- Er2CoAl4Ge2 (I4/mmm, Z = 2): unit cell volume (experimental) 324.5 Å³, or 18.03 Å³ per atom
- EuAg4In8 (I4/mmm, Z = 2, single crystal, 296 K, single-crystal X-ray diffraction): unit cell volume (experimental) 551.4 Å³, or 21.21 Å³ per atom
- ScN (rock salt, Fm-3m, 8 atoms per cell): unit cell volume (experimental) 91.12 Å³, or 11.39 Å³ per atom
- CoH7C3NO6 (P63, Z = 6, 110 K, diffraction): unit cell volume (experimental) 1128 Å³, or 10.45 Å³ per atom